Calculated properties

Crystal; Symmetry; System; Functional; Remark; Result; observed
tetragonal Gd2MgGe2; No. 127; -; r2SCAN; metallic, and in good metals electrons carry most of the heat; "Pugh's ratio B/G 1.29; longitudinal wave velocity 4.66 km/s; vt 2.87 km/s; Debye velocity 3.17 km/s; ΘD 332 K; κ_min 0.72 W m⁻¹ K⁻¹"; -
monoclinic Na2TiV2O6; No. 12; -; r2SCAN+U; -; "effective mass of holes in the a direction 2.1 m_e; hole effective mass along the b axis 10 m_e; out-of-plane hole effective mass (⊥ ab) 30 m_e"; -
tetragonal Co4NiIn5; No. 123; -; r2SCAN; -; "Ni 3d contribution to N(EF) in states per eV per Ni atom 0.44; Co 3d contribution to N(EF) in states per eV per Co atom 0.82; In 5s contribution to N(EF) in states per eV per In atom 0.022; In 5p contribution to N(EF) in states per eV per In atom 0.15"; -
α-potassium lutetium tungstate; -; V_O^0 (site 4 of 4), calculated in a cell of 24 atoms; r2SCAN+D3(BJ)-ATM; -; "calculated maximum gap around the Fermi energy 2.998 eV; calculated energy separation between the highest filled and lowest empty states 0.699 eV"; -
monoclinic barium metaplumbate; No. 12; -; r2SCAN; -; V/N 18 Å³ per atom; volume 15.47 Å³/atom (diffraction)
TiF4; Fdd2; -; EV93; -; "mean clamped-ion dielectric constant 2.584; zero-frequency electronic refractive index (directional average) 1.607"; -
Zr2V3Mn; R-3m; -; r2SCAN; -; "zirconium site moment 0.08 μ_B; vanadium site moment 1.10 μ_B; manganese site moment -2.73 μ_B"; -
tetragonal LaPdBi2; No. 129; -; PET-OMat-S (machine-learned potential); -; frequency of the lowest Γ-point optical mode (negative values denote imaginary frequencies) -26.14 cm-1; -